{"compound": "orthorhombic LaMnNi₂", "space_group": "Cmcm, no. 63", "method": "r²SCAN", "atomic volume [Å3/atom]": 18.1}
{"compound": "cubic Be₃CoSe₄", "space_group": "P-43m, no. 215", "method": "r²SCAN", "atomic volume [Å3/atom]": 18.3}
{"compound": "rhombohedral Hf₂GaN", "space_group": "R-3m, no. 166", "method": "r²SCAN", "atomic volume [Å3/atom]": 15.3}
{"compound": "monoclinic Cu₂InGaSe₂Te₂", "space_group": "C2, no. 5", "system": "under biaxial strain of +3% in the (001) plane", "method": "GGA-PBEsol", "atomic volume [Å3/atom]": 26.4}
{"compound": "triclinic C₂H₄FNO", "space_group": "P-1, no. 2", "method": "rev-vdW-DF2", "atomic volume [Å3/atom]": 8.8, "observed": "volume 9.67 Å³/atom (diffraction)"}
{"compound": "orthorhombic Y₂GeSb", "space_group": "Cmcm, no. 63", "method": "GGA-PBEsol", "atomic volume [Å3/atom]": 25.4}
{"compound": "orthorhombic KIn(TeO₃)₂", "space_group": "Pnma, no. 62", "method": "GGA-PBE", "atomic volume [Å3/atom]": 17.5, "observed": "volume 16.01 Å³/atom (298 K, diffraction)"}
{"compound": "rhombohedral V₃Fe₄Ga", "space_group": "R-3m, no. 166", "method": "r²SCAN", "atomic volume [Å3/atom]": 12.6}